Computed values

1. In₂Bi₂S₅ (P3̄m1): DFT-LDA theoretical bandgap energy 0.00 eV
2. C₂H₈CdN₄O₈Re₂S₂ (P2₁/c): r2SCAN+rVV10 theoretical bandgap energy 2.92 eV
3. LiSrAs (Pnma): HSE theoretical bandgap energy 1.68 eV
4. rhombohedral chromium sesquisulfide: HSE theoretical bandgap energy 1.34 eV; vs experiment: band gap 0.98 eV (powder, UV-Vis absorption)